DFT results

According to DFT-r2SCAN, tetragonal SnGaInZnN4 in P-42_1m has a bulk modulus of 158 GPa.
At the DFT-PBEsol level, Ruddlesden-Popper Ba2SnO4 in I4/mmm (+1% uniaxial strain along [110]) shows an onset of strong absorption (10 per μm) of 3.971 eV, a reflectance at 589 nm of 14.34 %, a refractive index at 589 nm of 2.219, an extinction coefficient at 589 nm of 0.000, a refractive index at 193 nm of 2.288 and an extinction coefficient at 193 nm of 1.070.
At the DFT-r2SCAN level, tetragonal ZnVTi2 in P4/mmm shows a volume of 15.7 Å³/atom.
According to DFT-r2SCAN, tetragonal Pt4Ca2GeSb3 in P-4m2 has a nearest neighbours (Pt–Sb) of 2.59 Å, a nearest neighbours (Pt–Ge) of 2.60 Å and a nearest neighbours (Ca–Sb) of 3.42 Å.
According to DFT-r2SCAN, tetragonal Ga4Ta4Sc3Hf in I4mm ([100] axis strained uniaxially by -4.5%) has a density of states within about 0.4 eV of the Fermi level of 0.673 states/eV per atom and a uniaxial stress, positive in tension of -13.12 GPa.
At the DFT-r2SCAN level, tetragonal ordered CoGa0.5Al0.5 in P4/mmm shows a shear modulus of 116 GPa, a Young's modulus of 285 GPa, a Poisson ratio of 0.23, a density of 7.73 g/cm³, a hydrostatic bulk modulus of 175 GPa and a universal anisotropy index of 0.38.
According to DFT-r2SCAN, hexagonal GaNiDy3Se7 in P6_3 (T = 300 K) has a cubic forces at classical thermal displacements percent of harmonic of 18, a four phonon percent of heat carrying phonons scattering of 6 and a tunnelling percent of conductivity of 18.
At the DFT-r2SCAN level, MgAgSn in I4/mmm shows a permittivity at 633 nm (ε1) of -26 and a permittivity at 633 nm (ε2) of 11.
According to DFT-PBEsol, orthorhombic Mo5Nb in Cmmm has a lowest optical phonon at the zone centre (negative if imaginary) of 165.4 cm⁻¹.
At the r2SCAN+U level, triclinic V13BaO18 in P1 shows an energy of formation of -2.48 eV/atom.
At the DFT-r2SCAN level, Tl2Cd2(SO4)3 in P212121 shows a mean Bader basin volume (Tl) of 28.5 Å³, a mean Bader basin volume (Cd) of 14.4 Å³, a mean Bader basin volume (S) of 3.5 Å³ and a mean Bader basin volume (O) of 15.3 Å³.
According to DFT-r2SCAN, trigonal Ta2EuRa3O9 in P-3m1 has an electrons per atom (filled shells, Eu 5d) of 1.0, a band centre from the Fermi level (filled shells, Eu 5d) of -5.87 eV, an electrons per atom (filled shells, Eu 4f) of 6.8, an electrons per atom (filled shells, Ta 5d) of 2.4 and a band centre from the Fermi level (filled shells, Ta 5d) of -6.77 eV.
According to DFT-r2SCAN, CeZnPO in R-3m (at 600 K) has a lattice thermal conductivity within one 100 nm grain (a) of 2.9 W/(m K), a lattice thermal conductivity within one 100 nm grain (b) of 2.9 W/(m K) and a lattice thermal conductivity within one 100 nm grain (c) of 1.6 W/(m K).
At the DFT-r2SCAN level, tetragonal Au3Mn in I4/mmm shows a log moment slope with log volume of 0.28 and a hydrostatic bulk modulus of 138 GPa.
At the r2SCAN+rVV10 level, Rb2P3 in Fmmm shows a shear modulus of 9.8 GPa, a Young's modulus of 25.2 GPa, a Poisson ratio of 0.28, a density of 2.81 g/cm³, a hydrostatic bulk modulus of 19.2 GPa and a universal anisotropy index of 0.33.
According to r2SCAN+rVV10, rhombohedral Y8Si3Te4Se in R-3m has a mean Bader charge (Y) of 1.72 e, a mean Bader charge (Si) of -2.17 e, a mean Bader charge (Te) of -1.42 e and a mean Bader charge (Se) of -1.55 e.
At the DFT-r2SCAN level, tetragonal AuCa2Ge in P4/mmm shows a resistivity times mean free path along worst axis of 24.5 ×10⁻¹⁶ Ω m².
At the DFT-r2SCAN level, hexagonal Mn3ScGe2 in P6_3/mmc shows a quadrupole coupling size (Ge) of 32.1 MHz and a highest NQR line (Ge) of 5.35 MHz.
At the r2SCAN+rVV10 level, trigonal Be3CaSrO5 in P3 shows a density of 3.29 g/cm³ and a cohesive energy of 6.01 eV/atom.
According to vdW-DF2, tetragonal Nb3Te2 in I4/mmm ([110] axis strained uniaxially by +1.5%) has a density of states within about 0.2 eV of the Fermi level of 0.511 states/eV per atom.
According to DFT-r2SCAN, hexagonal ZnLa5Si3 in P-62m has a log moment slope with log volume of 1.92 and a hydrostatic bulk modulus of 52.5 GPa.
At the DFT-r2SCAN level, orthorhombic NiY2Ge4 in Amm2 shows an elastic constant (C11) of 175 GPa, an elastic constant (C12) of 42.3 GPa, an elastic constant (C13) of 68.2 GPa, an elastic constant (C22) of 163 GPa, an elastic constant (C23) of 61.6 GPa and an elastic constant (C33) of 133 GPa.
At the DFT-r2SCAN level, tetragonal VFe3Se4 in P-4 shows a bulk over shear modulus of 1.96, a longitudinal sound speed of 3.41 km/s, a transverse sound speed of 1.88 km/s, a mean sound speed of 2.09 km/s, a Debye temperature of 223 K and a minimum lattice thermal conductivity of 0.51 W/(m K).
At the DFT-r2SCAN level, tetragonal CuNi2Sc2 in P4/mbm shows a width of hyperbolic range of 0.00 eV and a mean interband ε2 from 800 to 2500 nm of 37.
According to r2SCAN0+SOC, orthorhombic HgMgCd4Se4Te2 in Pmm2 (at 1.5 gigapascals) has a volume of 29.3 Å³/atom.
According to optB88-vdW, K2Cd(CN)4 in Fd-3m has a calculated least direct gap of 6.04 eV.
At the DFT-r2SCAN level, monoclinic IrRhB2 in C2/m shows an energy of formation of -0.34 eV/atom.
According to vdW-DF3-opt2, Na2Mg(CO3)2 in R-3 has a lattice constant a of 4.943 Å and a lattice constant c of 16.263 Å. In experiments on it, a = 4.938, c = 16.388 Å (298 K, synchrotron powder XRD).
According to r2SCAN+rVV10 and r2SCAN, orthorhombic InSe in Pnnm has an electron Frohlich coupling of 0.496, an electron polaron binding of 11 meV, an electron polaron mass of 0.22 m_e, a hole Frohlich coupling of 0.569, a hole polaron binding of 13 meV and a hole polaron mass of 0.37 m_e.
According to DFT-r2SCAN, orthorhombic Fe7TaC in Cmmm has a density of 9.01 g/cm³, an energy above competing phases of 207 meV/atom, a cohesive energy of 5.30 eV/atom and a states at Fermi level of 0.53 per eV per atom.
At the DFT-r2SCAN level, tetragonal Be2Eu2GeO7 in P-42_1m shows a density of 6.17 g/cm³.
According to r2SCAN+rVV10, monoclinic ScSbS3 in P2_1/m (T = 300 K) has a lattice thermal conductivity of 5.2 W/(m K), an isotopically pure lattice thermal conductivity of 5.2 W/(m K), a lattice thermal conductivity in 100 nm grains of 3.1 W/(m K), a lattice thermal diffusivity of 3.2 mm²/s, an isochoric heat capacity of 1.64 MJ/(m³ K) and a heat capacity weighted anharmonic linewidth percent of frequency of 1.7.